DFT results

compound & symmetry & theory & vibrational entropy at 50 K [J/(mol K)] & vibrational entropy at 100 K [J/(mol K)] & vibrational entropy at 200 K [J/(mol K)] & vibrational entropy at 298 K [J/(mol K)] & vibrational entropy at 600 K [J/(mol K)] & vibrational entropy at 1000 K [J/(mol K)] & expt. \\
\hline
Rb$_2$CuCr$_4$O$_{14}$·2H$_2$O & P$\bar{1}$, #2 & DFT-r2SCAN & 89 & 219 & 429 & 594 & 950 & 1253 & - \\
BSe$_3$V & R$\bar{3}$, #148 & r²SCAN+rVV10 & 12.5 & 44.5 & 101.5 & 142.0 & 222.0 & 284.0 & - \\
Ge$_2$MnSe$_4$ & R$\bar{3}$m, #166 & r²SCAN+rVV10 & 32.2 & 98.7 & 198.8 & 263.9 & 382.9 & 471.8 & - \\
Ba2N2I & C2/c & r²SCAN+rVV10 & 30.0 & 73.5 & 134.5 & 176.0 & 256.0 & 317.5 & - \\
CoS & C2/m, #12 & r²SCAN+rVV10 & 5.4 & 16.0 & 37.4 & 54.0 & 86.6 & 111.6 & CoS (P63/mmc): standard entropy = 55 J/(mol K) \\
NiAs-type CuSn & - & DFT-r2SCAN & 10.6 & 30.8 & 60.2 & 79.0 & 113.2 & 138.6 & - \\
B$_4$NiY & I4/mmm, #139 & DFT-r2SCAN & 3.0 & 16.2 & 51.6 & 85.2 & 165.6 & 235.8 & - \\
InSSeY & R3m, #160 & r²SCAN+rVV10 & 31.6 & 72.0 & 129.6 & 166.8 & 234.8 & 285.6 & - \\
Ba2PtSe & R-3m & r²SCAN+rVV10 & 42.8 & 96.4 & 160.8 & 199.6 & 268.8 & 319.6 & - \\
LaPtSi2 & Cmcm & DFT-r2SCAN & 12.0 & 40.4 & 89.6 & 124.4 & 191.2 & 241.2 & - \\
CaCr2O7 & P21 & DFT-r2SCAN & 37 & 84 & 168 & 233 & 375 & 493 & - \\
Ca$_2$OP$_2$Sr$_2$ & I4/mmm, #139 & DFT-r2SCAN & 19.6 & 68.6 & 154.7 & 216.3 & 332.5 & 420.0 & - \\
AgF$_5$Fe & C2/c, #15 & r²SCAN+U & 20.3 & 60.2 & 133.7 & 189.0 & 301.0 & 387.8 & - \\
Ba2Ag2ThSe5 & C2/m & r²SCAN+rVV10 & 82 & 197 & 350 & 446 & 618 & 745 & - \\
FeHfSi & Pnma, #62 & DFT-r2SCAN & 5.4 & 22.2 & 55.5 & 80.4 & 129.6 & 167.1 & - \\
NiO & Fm-3m & r²SCAN+U & 1.0 & 6.2 & 22.4 & 37.0 & 68.0 & 92.6 & standard entropy = 9.24 cal/(mol K) (298.1 K, low-temperature calorimetry) \\
Ba$_3$MgO$_9$Ru$_2$ & P$\bar{3}$m1, #164 & DFT-r2SCAN & 20 & 81 & 213 & 322 & 555 & 738 & - \\
orthorhombic S$_3$Sb$_2$ & - & r²SCAN+rVV10 & 26.5 & 67.0 & 132.5 & 177.5 & 261.5 & 324.5 & standard entropy = 182 J/(mol K) (298.15 K, evaluated compilation) \\
BaC$_2$N$_2$S$_2$ & C2/c, #15 & DFT-r2SCAN & 35.7 & 84.0 & 154.0 & 203.7 & 303.1 & 383.6 & - \\
InNi$_2$Y$_2$ & Cmmm, #65 & DFT-r2SCAN & 22.0 & 71.5 & 145.0 & 192.0 & 277.5 & 341.0 & - \\
Cu$_7$Pt & Fm$\bar{3}$m, #225 & DFT-r2SCAN & 20.8 & 84.0 & 192.0 & 264.8 & 400.0 & 501.6 & - \\
Sr6TiRu2O12 & C2/m & DFT-r2SCAN & 32 & 128 & 328 & 487 & 815 & 1073 & - \\
Bi$_4$La$_3$Pt$_3$ & I$\bar{4}$3d, #220 & r²SCAN+rVV10 & 105 & 238 & 399 & 497 & 670 & 797 & - \\
Mo2O5 & Pmmn & r²SCAN+U+rVV10 & 6.3 & 28.7 & 81.9 & 127.4 & 228.9 & 312.2 & - \\
GaO$_6$Sr$_2$Ta & I4/m, #87 & DFT-r2SCAN & 15 & 60 & 151 & 224 & 377 & 499 & - \\
Ga$_3$InN$_4$ & P$\bar{4}$3m, #215 & DFT-r2SCAN & 7.2 & 33.6 & 90.4 & 141.6 & 257.6 & 353.6 & - \\
wurtzite GeSi & P63mc & DFT-r2SCAN & 3.6 & 13.6 & 33.4 & 49.4 & 81.4 & 106.2 & - \\
MgH$_2$P$_2$O$_6$·4H$_2$O & P$\bar{1}$, #2 & r²SCAN+rVV10 & 21 & 76 & 191 & 294 & 543 & 766 & - \\
Sr3Cr2TiO9 & C2 & r²SCAN+U & 15 & 70 & 196 & 303 & 532 & 716 & - \\
InSe & C2/m, #12 & r²SCAN+rVV10 & 16.0 & 36.8 & 66.0 & 84.8 & 119.0 & 144.4 & InSe (phase not stated): standard entropy = 83.9 J/(mol K) (powder, 298.15 K, third-law, low-temperature calorimetry) \\
Cr$_5$Se$_8$Zn & F$\bar{4}$3m, #216 & DFT-r2SCAN & 46 & 151 & 336 & 462 & 699 & 875 & - \\
AgMnSe2 & R3m & DFT-r2SCAN & 37.6 & 80.0 & 138.8 & 176.4 & 245.2 & 295.6 & - \\